Calculated properties

We ran DFT (PBEsol) on MgNi2Al (P6_3/mmc) and found that its density of states within about 0.2 eV of the Fermi energy is 0.576 states/eV per atom, its modulus of rigidity (Hill average) is 53.69 GPa, its VRH-averaged elastic modulus E is 137.8 GPa, its relative total energy (P4/mmm phase taken as zero) is 101.7 meV/atom, its ν_VRH is 0.283 and its longitudinal wave velocity of the polycrystalline aggregate is 5.890 km/s.

When amorphous Hf58Al25Ta17 oxide is calculated with r2SCAN+rVV10 (remark: a learned potential made the glass), the harmonic c_V at 100 K is 0.123 J g⁻¹ K⁻¹, the harmonic c_V at 150 K is 0.187 J g⁻¹ K⁻¹, the harmonic c_V at 200 K is 0.240 J g⁻¹ K⁻¹, the harmonic c_V at 250 K is 0.281 J g⁻¹ K⁻¹, the harmonic c_V at room temperature is 0.312 J g⁻¹ K⁻¹ and the harmonic c_V at 400 K is 0.352 J g⁻¹ K⁻¹.

When LiZrRhPb (F-43m) is calculated with PET-OMAD-S+D3(BJ) (machine-learned potential), the lowest Γ-point phonon frequency excluding acoustic modes (imaginary reported as negative) is 157.8 cm^-1.

When ThAl3 (P6_3/mmc) is calculated with DFT (r2SCAN) (remark: metallic, and in good metals electrons carry most of the heat), the ratio of bulk modulus to shear modulus is 1.93, the longitudinal wave velocity is 4.97 km/s, the shear sound velocity is 2.75 km/s, the mean sound velocity v_m is 3.06 km/s, the Θ_D is 329 K and the κ_ph,min is 0.76 W/m-K.

When interstitial As in K2GeAs2 (Ibam) is calculated with r2SCAN+rVV10 with HSE06 band edges, the number of unpaired electrons (q = +1) is 0.00, the number of unpaired electrons (q = 0) is 1 and the number of unpaired electrons (q = -1) is 0.00.

We ran r2SCAN+rVV10 on Ba4AuI2Br (P2/m) and found that its electronic density of states N(E_F) with SO coupling is 0.55 per eV per atom.

We ran DFT (r2SCAN) on Ta3W6NbNi2 (Immm) (remark: without LO-TO splitting) and found that its highest optical phonon frequency at Γ is 252 cm^-1.

Measurements on Ca2Nb2O7 (P21) find a formation enthalpy of -3346 kJ/mol (298.15 K). When calcium pyroniobate (Ca2Nb2O7) (Fd-3m) is calculated with DFT (r2SCAN), the E_f is -3.16 eV/atom.

When Ca2CuZn2As3 (P6_3/mmc) is calculated with DFT (r2SCAN), the effective longitudinal optical phonon frequency is 28 meV.

We ran hybrid DFT (HSE06) on Cs3TcN3 (C2/m) and found that its calculated minimum direct energy gap is 2.02 eV and its calculated SOC-corrected band gap is 1.76 eV.

We ran DFT (r2SCAN) on Ba2ScO3F (I4mm) (remark: without LO-TO splitting) and found that its highest optical phonon frequency at Γ is 500 cm^-1.

When Nb4V2Mo3 (P-3m1) (+2% biaxial strain in the (0001) plane) is calculated with SevenNet-l3i5 (machine-learned potential), the strain energy is 5.395 meV/atom and the ⟨σ_∥⟩ (tension positive) is 2.620 GPa.

When Pd2As (Cmc2_1) is calculated with r2SCAN+SOC (remark: The undoped crystal's own electrons and holes change the coefficient by 10 μV/K or more up to 10²¹ per cm³ at 300 K, up to 10²¹ at 600 K and up to 10²¹ at 900 K, and the second set's often at heavier doping and lower temperature too. Those values, of which some even have their sign reversed, hang on the overlap, and on giving electrons and holes the same relaxation time. r2SCAN can close a real gap. HSE06 gives these bands no gap), the Seebeck coefficient along a at zero doping and T = 300 K is -10 uV/K, the Seebeck coefficient along a at zero doping and T = 600 K is -6 uV/K, the Seebeck coefficient along a at zero doping and T = 900 K is -2 uV/K, the undoped b-axis Seebeck coefficient at room temperature is -3 uV/K, the undoped b-axis Seebeck coefficient at 600 K is 2 uV/K and the undoped b-axis Seebeck coefficient at 900 K is 8 uV/K.

When PtAuAl2 (Fm-3m) is calculated with DFT (PBEsol), the lowest Γ-point phonon frequency excluding acoustic modes (imaginary reported as negative) is 69.69 cm^-1.

We ran r2SCAN+U on CoMn5(PO4)6 (P1) and found that its calculated band gap E_g is 0.76 eV.

When VW3Cr2 (P4/mmm) is calculated with DFT (r2SCAN), the shortest W–Cr distance is 2.61 Å and the shortest V–W distance is 2.65 Å.